According to r²SCAN with HSE06 band edges, Zr on Lu's site in Lu2WO6 in P2/c (site 4g at 0.3 0.32 0.92) (remark: further charges may be stable) has a (1+/0) level relative to the valence band maximum of 3.74 eV and a (1+/0) level's depth below the conduction band minimum of 0.98 eV.

According to HSE06, Cu2MoBr6 in #12 has a maximum absolute local magnetic moment on Mo (atomic-sphere integration) of 2.25 μ_B and a maximum absolute local magnetic moment on Cu (atomic-sphere integration) of 0.54 μ_B.

According to r2SCAN, Cu3AsS2Se2 in #42 has a computed energy gap of 0.0 eV.

At the r2SCAN level, Zr3PbC in #62 shows a mean atomic volume of 19 Å3/atom.

According to r2SCAN, Mg3Ni in #136 has a formation energy of -0.1 eV atom⁻¹.

At the r2SCAN level, Ca2Ge3O8 in #12 shows a hole effective mass along the b axis of 2.2 m₀, a valence-band hole effective mass at an angle of 9° to a of 5.5 m₀ and a m* of holes at 9° from the normal to (001) of 14 m₀.

According to HSE06, Sc2S3 in #2 has a computed minimum direct band gap of 2.85 eV and a bandgap calculated with spin–orbit coupling (SOC) of 2.19 eV. As measured, Sc2S3 (Fddd) has an optical gap of 2.53 eV (at an unstated temperature, by diffuse reflectance, on a powder) and a band gap of 2.53 eV (powder, diffuse reflection spectroscopy).

At the r2SCAN level, PdPt3Ga in #63 shows a small-sphere absorption in water over the 400–700 nm range of 14 μm²/μm³ and a small-sphere absorption in water over the 700–1350 nm range of 3.5 μm²/μm³.